Simulation summary

RuBr$_{3}$ (Pmmn, orthorhombic), free holes; HSE06 + spin-orbit coupling; 300 K Seebeck coefficient when doped to 1e+18 carriers per cubic centimeter: 749 uV/K; 300 K Seebeck coefficient when doped to 1e+19 carriers per cubic centimeter: 551 uV/K; 300 K Seebeck coefficient when doped to 1e+20 carriers per cubic centimeter: 353 uV/K; 300 K Seebeck coefficient when doped to 1e+21 carriers per cubic centimeter: 162 uV/K
Mg$_{8}$CoSn$_{2}$ (C2/m, monoclinic); r²SCAN; electric field gradient V$_{zz}$ at Co: 2.02 ×10²¹ V/m²; Co-site field-gradient asymmetry parameter: 0.82; magnitude of the Co quadrupole coupling constant: 20.5 MHz; maximum cobalt nuclear quadrupole resonance (NQR) frequency: 4.07 MHz; electric field gradient V$_{zz}$ at Sn: -2.38 ×10²¹ V/m²; Sn-site field-gradient asymmetry parameter: 0.34
Zr$_{3}$Ni$_{4}$Al$_{2}$ (C2/m, monoclinic); r²SCAN; average net Bader charge per Zr atom: 1.45 e; average net Bader charge per Ni atom: -1.78 e; average net Bader charge per Al atom: 1.38 e
BaNiZn$_{2}$Ga (P4/mmm, tetragonal); r²SCAN; interband imaginary permittivity ε″ at 0.5 eV: 9.1; interband imaginary permittivity ε″ at 0.75 eV: 8.6; interband imaginary permittivity ε″ at 1 eV: 15; interband imaginary permittivity ε″ at 1.25 eV: 16; interband imaginary permittivity ε″ at 1.5 eV: 16; interband imaginary permittivity ε″ at 2 eV: 26
Sc$_{2}$ZrCo$_{2}$ (C2/c, monoclinic); r²SCAN; magnitude of the Zr quadrupole coupling constant: 32.8 MHz; maximum zirconium nuclear quadrupole resonance (NQR) frequency: 9.10 MHz; electric field gradient V$_{zz}$ at Co: 2.56 ×10²¹ V/m²; Co-site field-gradient asymmetry parameter: 0.27; magnitude of the Co quadrupole coupling constant: 26.0 MHz; maximum cobalt nuclear quadrupole resonance (NQR) frequency: 5.53 MHz
RbAg2SbS4 (P3221); GGA-PBE; V/N: 28 Å^3/atom [observed: volume 26.49 Å³/atom (diffraction)]
BaAu2O4 (I41/a), La on Ba's site; DD-RSH-CAM (remark: further charges may be stable); trap level E$_{t}$ − E$_{v}$ (+/0): 3.09 eV; trap depth E$_{c}$ − E$_{t}$ (+/0): 0.98 eV
Si$_{3}$Ge (112) [diamond structure (110)]/CuCl (110) interface; r2SCAN+rVV10; work of separation per unit interface area: 1.25 J m⁻²; shortest cross-interface distance d$_{min}$: 2.20 Å
LiZn$_{2}$ScSe$_{4}$ (I$\bar{4}$2m, tetragonal); PET-OMat-S (machine-learned potential); lowest zone-center optical phonon frequency (negative if imaginary): 67.83 cm⁻¹
Pd$_{2}$Pt$_{3}$In (Fddd, orthorhombic); r²SCAN; second-order elastic constant C$_{44}$: 78.9 GPa; second-order elastic constant C$_{55}$: 44.0 GPa; second-order elastic constant C$_{66}$: 88.0 GPa
dhcp Pd; r²SCAN; Curie temperature: 416 K; magnetic ordering temperature in the mean-field approximation: 491 K; θ$_{CW}$: 490 K; energy span of the magnon dispersion: 863 meV [observed: Pd (Fm-3m): Curie-Weiss temperature -578 K (fitted above 1000 K)]
GaAl3O6 (R-3), holes; HSE06 + spin-orbit coupling; maximum power factor per unit relaxation time (PF/τ) at 300 K: 26 ×10¹⁰ W/(m K² s); maximum power factor per unit relaxation time (PF/τ) at 600 K: 37 ×10¹⁰ W/(m K² s)
SrNiGe2 (Cmcm), (110) surface, ending in Sr over Ge; r²SCAN; surface relaxation Δz of the outer Sr atoms (relative to the slab center, outward positive): -0.10 Å
LiCo$_{2}$Al (I4/mmm, tetragonal); r²SCAN; V/N: 12 Å^3/atom
SrGaSn (P$\bar{6}$m2, hexagonal); LDA; formation enthalpy: -0.6 eV per atom
wolframite-type GaTaO$_{4}$, H interstitial (H$_{\mathrm{i}}$); HSE (remark: further charges may be stable); free-to-bound emission linewidth at 300 K (hole capture in charge state 0): 0.71 eV
MnTaMoIr (F$\bar{4}$3m, cubic); PET-OMat-S (machine-learned potential); Voigt–Reuss–Hill shear modulus: 99.78 GPa; Young's modulus (Voigt–Reuss–Hill average): 258.4 GPa; elastic stiffness coefficient c$_{11}$: 318.5 GPa; elastic stiffness coefficient c$_{12}$: 155.4 GPa; elastic stiffness coefficient c$_{44}$: 114.2 GPa; Poisson's ratio from the Hill-averaged bulk and shear moduli: 0.295
SrY$_{2}$MnN$_{4}$ (Cmcm, orthorhombic); r²SCAN; second-order elastic constant C$_{44}$: 52.7 GPa; second-order elastic constant C$_{55}$: 86.4 GPa; second-order elastic constant C$_{66}$: 66.2 GPa
LiSrAmTeO$_{6}$ (Pc, monoclinic); r²SCAN; E_above_hull: 19 meV per atom; cohesive energy: 4.88 eV per atom; mass density: 7.50 g/cc; E$_{form}$ (SOC): -2.388 eV per atom
CsBiTe2 (R-3m); LDA; Voigt–Reuss–Hill shear modulus: 16.22 GPa; Young's modulus (Voigt–Reuss–Hill average): 41.63 GPa; elastic stiffness coefficient c$_{11}$: 52.59 GPa; elastic stiffness coefficient c$_{12}$: 15.28 GPa; elastic stiffness coefficient c$_{13}$: 24.68 GPa
YPdAg (Cmcm, orthorhombic); r2SCAN+rVV10; bulk modulus: 101 GPa
RuBe$_{2}$Zn (P4/mmm, tetragonal), (100)-oriented surface; r²SCAN; surface energy per unit area: 2.1 J m⁻²
InUBr$_{5}$ (C2/c, monoclinic); HSE; computed VBM–CBM gap: 2.6 eV
KCdP (P4/nmm); r2SCAN+rVV10 shifted to the HSE06 gap; computed onset energy in excess of the band gap E$_{g}$: 0.07 eV; threshold energy for direct absorption of 10 per micrometer: 2.55 eV; α at 589 nm (direct transitions only): 5.4 per μm; photovoltaic efficiency limit of a 0.5 μm film from direct optical transitions: 30.1 %
Na2ZnSiO4 (Pc), temperature: 600, bands: hse06, carriers: electrons, doping: 19; AMSET without the carriers' screening of phonons (r2SCAN's bands fitted to HSE06's, with spin-orbit coupling); μ$_{e}$ (AMSET, 600 K): 12 cm²/Vs; μ$_{e}$ (AMSET, 600 K, second-best axis): 12 cm²/Vs; relative contribution of polar optical phonons to electron scattering in the pure crystal at 600 K: 91 %; Fröhlich scattering rate for electrons in the pristine material at 600 K: 295.7 per ps; μ$_{n}$ from AMSET at 600 K and 10¹⁹ electrons/cm³: 10 cm²/Vs; n-type electrical conductivity from AMSET at a carrier density of 10¹⁹ cm⁻³ and T = 600 K: 15 S/cm
LaAuGa$_{2}$ (Cmcm, orthorhombic); r²SCAN; mean interband ε″ (800–2500 nm): 36
RbBa(CO3)2 (C2/c); HSE; computed VBM–CBM gap: 0.0 eV
TiW (100) [bcc (100)]/SrTl (100) interface; r2SCAN+rVV10; work of separation per unit area: 2.33 J m⁻²; shortest film–substrate distance: 2.80 Å; work function difference (film minus the substrate): -0.13 eV
LaFeRhSi$_{2}$ (I$\bar{4}$m2, tetragonal); r²SCAN; average QTAIM atomic volume of La: 20.3 Å3; average QTAIM atomic volume of Fe: 13.6 Å3; average QTAIM atomic volume of Rh: 19.7 Å3; average QTAIM atomic volume of Si: 16.3 Å3
ZrRh$_{3}$ (100)/Bi$_{2}$MoO$_{6}$ (110) interface; r2SCAN+rVV10; shortest film–substrate distance: 2.06 Å; interface dipole barrier: 0.34 eV
SrClBr (R$\bar{3}$m, rhombohedral), +1% (11$\bar{2}$0) biaxial strain; GGA-PBEsol; strain energy: 0.825 meV per atom; avg. in-plane stress (+ = tension): 0.432 GPa
NaCuCl$_{4}$ (P2$_{1}$/c, monoclinic); r2SCAN+rVV10 shifted to the HSE06 gap; long-wavelength refractive index: 2.33; optical permittivity ε$_{opt}$: 5.45; real part of the complex refractive index at 589 nm: 3.20; zero-frequency electronic birefringence Δn(0): 0.698; 589 nm birefringence: 1.579; threshold energy for direct absorption of 1 per micrometer: 1.86 eV